tetragonal MgGa$_2$Se$_4$ (space group P-42m) was studied in DFT (PBEsol), where its c$_{33}$ equals 50.48 GPa, its c$_{44}$ equals 21.86 GPa, its Hill-averaged Poisson ratio equals 0.293, its longitudinal wave velocity of the polycrystalline aggregate equals 3.808 km/s, its v$_t$ (polycrystal) equals 2.059 km/s and its Debye temperature (elastic) equals 234.4 K.

Within revPBE+D3, zinc-blende CdS (space group F-43m) is found to have a c$_{33}$ of 68.2 GPa, a c$_{44}$ of 22.0 GPa and a c$_{66}$ of 22.0 GPa.

monoclinic NbSe$_3$ (space group P2$_1$/m) was studied in r2SCAN+rVV10, where its c$_{33}$ equals 92.6 GPa, its c$_{44}$ equals 33.3 GPa and its c$_{66}$ equals 18.9 GPa.

tetragonal Sc$_5$IrGa$_2$ (space group I4/mmm) was studied in DFT (PBEsol), where its c$_{33}$ equals 111.0 GPa, its c$_{44}$ equals 59.30 GPa, its Hill-averaged Poisson ratio equals 0.354, its longitudinal wave velocity of the polycrystalline aggregate equals 4.682 km/s, its v$_t$ (polycrystal) equals 2.228 km/s and its Debye temperature (elastic) equals 281.9 K.

trigonal K$_3$LuTa$_2$O$_8$ (space group P-3m1) was studied in DFT (PBEsol), where its c$_{33}$ equals 95.52 GPa, its c$_{44}$ equals 11.67 GPa, its Hill-averaged Poisson ratio equals 0.270, its longitudinal wave velocity of the polycrystalline aggregate equals 3.724 km/s, its v$_t$ (polycrystal) equals 2.092 km/s and its Debye temperature (elastic) equals 269.2 K.

Ti$_2$AlC MAX phase was studied in rev-vdW-DF2, where its c$_{33}$ equals 277 GPa, its c$_{44}$ equals 112 GPa and its c$_{66}$ equals 122 GPa.

Experimentally, CaCO3 (R-3c) has a C33 of 83.1 GPa (calcite, single crystal, 298 K), a C44 of 32.65 GPa (calcite, single crystal, 298 K) and a C66 of 46 GPa (Brillouin scattering). Within LAK, calcite (CaCO$_3$) is found to have a c$_{33}$ of 94.6 GPa, a c$_{44}$ of 37.5 GPa and a c$_{66}$ of 49.8 GPa.

Experiment gives ZnS (F-43m) a C44 of 44.83 GPa (cubic, single crystal, 300 K, ultrasonic). Within vdW-DF3-opt2, cubic ZnS is found to have a c$_{33}$ of 101 GPa, a c$_{44}$ of 46.8 GPa and a c$_{66}$ of 46.8 GPa.

cubic BaSnO3 (space group Pm-3m) was studied in rev-vdW-DF2, where its c$_{33}$ equals 272 GPa, its c$_{44}$ equals 94.9 GPa and its c$_{66}$ equals 94.9 GPa.

Mn3O4 (space group I41/amd) was studied in RPBE, where its c$_{33}$ equals 98.1 GPa, its c$_{44}$ equals 41.1 GPa and its c$_{66}$ equals 24.9 GPa.

Within DFT (PBEsol), hexagonal Sc$_3$Ru$_3$Ge$_2$Si (space group P-62m) is found to have a c$_{33}$ of 215.8 GPa, a c$_{44}$ of 118.6 GPa, a Hill-averaged Poisson ratio of 0.254, a longitudinal wave velocity of the polycrystalline aggregate of 6.348 km/s, a v$_t$ (polycrystal) of 3.647 km/s and a Debye temperature (elastic) of 484.3 K.

In the lab, AgGaS2 (I-42d) shows a C33 of 75.1 GPa (chalcopyrite), a C44 of 24.1 GPa (chalcopyrite, Brillouin scattering) and a C66 of 30.8 GPa (chalcopyrite, Brillouin scattering). Within hybrid DFT (HSE06), chalcopyrite AgGaS2 (space group I-42d) is found to have a c$_{33}$ of 78.3 GPa, a c$_{44}$ of 28.9 GPa and a c$_{66}$ of 33.8 GPa.

When Ir (Fm-3m) is measured, the C44 is 256 GPa (single crystal, 300 K). Within AM05, fcc Ir (space group Fm-3m) is found to have a c$_{33}$ of 658 GPa, a c$_{44}$ of 292 GPa and a c$_{66}$ of 292 GPa.

Within hybrid DFT (HSE06), tetragonal LaIr$_2$Ga$_2$ (space group I4/mmm) is found to have a c$_{33}$ of 186.6 GPa, a c$_{44}$ of 59.08 GPa, a Hill-averaged Poisson ratio of 0.277, a longitudinal wave velocity of the polycrystalline aggregate of 4.274 km/s, a v$_t$ (polycrystal) of 2.373 km/s and a Debye temperature (elastic) of 295.9 K.

rhombohedral Rb$_3$K$_2$LiAs$_2$ (space group R-3m) (in the Rb$_3$K$_2$LiSb$_2$ lattice) was studied in hybrid DFT (HSE06), where its c$_{33}$ equals 12.40 GPa, its c$_{44}$ equals 3.24 GPa, its Hill-averaged Poisson ratio equals 0.250, its longitudinal wave velocity of the polycrystalline aggregate equals 2.279 km/s, its v$_t$ (polycrystal) equals 1.316 km/s and its Debye temperature (elastic) equals 127.1 K.

ZrPd5In (space group P4/mmm) was studied in DFT (r2SCAN), where its c$_{33}$ equals 180.3 GPa, its c$_{44}$ equals 75.41 GPa, its Hill-averaged Poisson ratio equals 0.328, its longitudinal wave velocity of the polycrystalline aggregate equals 4.671 km/s, its v$_t$ (polycrystal) equals 2.361 km/s and its Debye temperature (elastic) equals 304.3 K.